{"formula": "LaScF6", "sg": "Fm-3m", "case": "(110) face, 2 F termination above LaScF2, from the bulk band edges", "xc": "r2SCAN", "surface electron affinity (EA) [eV]": 3.58}
{"formula": "CaCoF4", "sg": "Cmmm", "xc": "r2SCAN+U", "hole effective mass along the a axis [m0]": 19, "hole effective mass along the c axis [m0]": 37}
{"formula": "gallium(III) nitride", "case": "+2% biaxial strain parallel to (10-10)", "xc": "r2SCAN", "average volume per atom [Å³/atom]": 11.7, "lab value": "unstrained GaN (P63mc): volume 11.52 Å³/atom (diffraction)"}
{"formula": "SrCaSi", "sg": "Pnma", "case": "calcium antisite on the strontium site, at the allowed chemical potentials that minimize its formation energy", "xc": "r2SCAN with HSE06 band edges", "formation energy ΔEf with the Fermi level at the center of the bandgap [eV]": 0.06}
{"formula": "monoclinic barium orthotitanate", "xc": "PBE+D3", "unit-cell edge length a [Å]": 6.143, "b lattice parameter [Å]": 7.665, "lattice parameter c [Å]": 11.843, "lattice parameter β [degrees]": 117.47}
{"formula": "ScPd4", "sg": "Imma", "xc": "r2SCAN", "occupation n_3d per Sc atom": 1.6, "occupied Sc 3d band center relative to the Fermi level [eV]": -2.57, "occupation n_4d per Pd atom": 9.3, "occupied Pd 4d band center relative to the Fermi level [eV]": -2.68}
{"formula": "LiInMo3O8", "sg": "P3m1", "xc": "r2SCAN+U", "In NQCC (absolute value) [MHz]": 84.3, "maximum indium nuclear quadrupole resonance (NQR) frequency [MHz]": 14.1, "Vzz at the Mo nucleus [×10²¹ V/m²]": -11.4, "Mo-site field-gradient asymmetry parameter": 0.37, "Mo NQCC (absolute value) [MHz]": 6.05, "maximum molybdenum nuclear quadrupole resonance (NQR) frequency [MHz]": 1.77}
{"formula": "lutetium mononitride", "sg": "Fm-3m", "xc": "HSE06", "theoretical band gap [eV]": 0.85, "lab value": "band gap 1.6 eV (rock-salt)"}
{"formula": "RbCeS2Cl", "sg": "P21/m", "xc": "r2SCAN + SOC", "r2SCAN-calculated gap including spin-orbit effects [eV]": 1.25}
{"formula": "HfTiNb2", "sg": "F-43m", "xc": "r2SCAN", "occupation n_5d per Hf atom": 3.1, "occupied Hf 5d band center relative to the Fermi level [eV]": -1.59, "occupation n_3d per Ti atom": 2.8, "occupied Ti 3d band center relative to the Fermi level [eV]": -1.25, "occupation n_4d per Nb atom": 4.4, "occupied Nb 4d band center relative to the Fermi level [eV]": -1.55}
{"formula": "Ru3ZrSi2", "sg": "P-3m1", "xc": "LDA", "average volume per atom [Å³/atom]": 13.5}
{"formula": "Mg2TaNb2O8", "sg": "P-1", "xc": "r2SCAN", "bulk modulus B0 [GPa]": 177}
{"formula": "LaIrSn", "sg": "P-62m", "xc": "r2SCAN", "bulk modulus B0 [GPa]": 112}
{"formula": "cubic Pt(100) contact to tetragonal WO3(001)", "xc": "r2SCAN+rVV10 with HSE06 band edges", "remark": "this method failed a lab check: a barrier's change between two metals on one substrate", "electron Schottky barrier [eV]": -0.295, "hole Schottky barrier [eV]": 1.96}
{"formula": "RhIr2Sn4", "sg": "R-3m", "xc": "r2SCAN", "unscreened Drude plasma energy [eV]": 5.24, "lowest bare plasma energy over all polarisations [eV]": 2.90, "lowest plasmon energy [eV]": 16.04, "plasmonic figure of merit −ε′/ε″ at 633 nm": 0.16, "absorptance averaged over the solar spectrum in the opaque limit [%]": 42, "visible light transmittance of a 10 nm film [%]": 34}
{"formula": "SrYAg2", "sg": "Amm2", "xc": "r2SCAN", "Bader volume averaged over Sr sites [Å³]": 20.4, "Bader volume averaged over Y sites [Å³]": 20.8, "Bader volume averaged over Ag sites [Å³]": 34.3}
{"formula": "Li2UAt6", "sg": "P-31m", "xc": "r2SCAN+rVV10", "in-plane (ab) hole effective mass [m0]": 6.8, "hole effective mass along the c axis [m0]": 2.7}
{"formula": "Ba2PaO3N", "sg": "Immm", "xc": "r2SCAN", "Bader volume averaged over Ba sites [Å³]": 25.9, "Bader volume averaged over Pa sites [Å³]": 15.5, "Bader volume averaged over O sites [Å³]": 16.8, "Bader volume averaged over N sites [Å³]": 15.4}
{"formula": "NaBaP", "sg": "P-62m", "xc": "r2SCAN + SOC", "relaxation-time-normalized electrical conductivity of the undoped crystal at 600 K [×10¹⁸ per Ω m s]": 2e-05, "relaxation-time-normalized electrical conductivity of the undoped crystal at 900 K [×10¹⁸ per Ω m s]": 0.0022}
{"formula": "CeBN2", "sg": "R-3c", "xc": "r2SCAN", "magnetization M [Bohr magnetons per atom]": 0.25}
{"formula": "Cr9CoB6", "sg": "I4/m", "xc": "r2SCAN", "largest magnetic moment from the spin density integrated over an atomic sphere [Bohr magnetons]": 1.56}
{"formula": "MgB9N", "sg": "R-3m", "case": "B–Mg exchange defect, charge: 0", "xc": "r2SCAN", "remark": "ends as another defect, in which an exchanged atom lies far from the site that it was given", "formation energy of a close antisite pair [eV]": 7.63}
{"formula": "SrSn2Sb", "sg": "P4/mmm", "xc": "r2SCAN+rVV10", "Vzz at the Sr nucleus [×10²¹ V/m²]": 1.99, "Sr-site field-gradient asymmetry parameter": 0.00, "Sr NQCC (absolute value) [MHz]": 14.7, "maximum strontium nuclear quadrupole resonance (NQR) frequency [MHz]": 2.45, "Vzz at the Sn nucleus [×10²¹ V/m²]": 12.8, "Sn-site field-gradient asymmetry parameter": 0.90}
{"formula": "V3CrMn", "sg": "Cmcm", "xc": "r2SCAN", "density [g/cm³]": 6.89}
{"formula": "BaSr14Mg", "sg": "Amm2", "xc": "r2SCAN", "NN Sr–Mg separation [Å]": 4.12, "Sr–Sr nearest-neighbor distance [Å]": 4.16, "NN Ba–Sr separation [Å]": 4.18}
{"formula": "Bi2MoO6", "sg": "Pbca", "xc": "r2SCAN", "average electron effective mass [m0]": 0.37}
{"formula": "NdBN3H3", "sg": "P63/m", "xc": "r2SCAN", "heat of formation [eV atom⁻¹]": -0.91}
{"formula": "Ta5N3", "sg": "C2/c", "xc": "r2SCAN", "average volume per atom [Å³/atom]": 12.6}
{"formula": "La4Ge2N", "sg": "Cmce", "xc": "r2SCAN", "unscreened Drude plasma energy [eV]": 2.24, "lowest bare plasma energy over all polarisations [eV]": 2.06, "lowest plasmon energy [eV]": 12.30, "absorptance averaged over the solar spectrum in the opaque limit [%]": 57, "visible light transmittance of a 10 nm film [%]": 31, "energy width ΔE of the hyperbolic window [eV]": 0.00}
{"formula": "BiRu3O6", "sg": "R3", "case": "iron substituting for ruthenium (site 2 of 3), 1/9 substitution", "xc": "r2SCAN", "remark": "doubtful: the cells may be in different spin or electronic states, so their differences needn't come from the stated change", "ΔE_sub [eV]": -1.77}
{"formula": "AgAl3", "sg": "Pmmm", "xc": "SG4", "average volume per atom [Å³/atom]": 16.3}
{"formula": "Ba3MgTaNbO9", "sg": "P3m1", "xc": "r2SCAN", "vib. free energy (50 K) [meV atom⁻¹]": 58, "vib. free energy (100 K) [meV atom⁻¹]": 56, "vib. free energy (200 K) [meV atom⁻¹]": 44, "vib. free energy (298 K) [meV atom⁻¹]": 25, "vib. free energy (600 K) [meV atom⁻¹]": -73, "vib. free energy (1000 K) [meV atom⁻¹]": -259}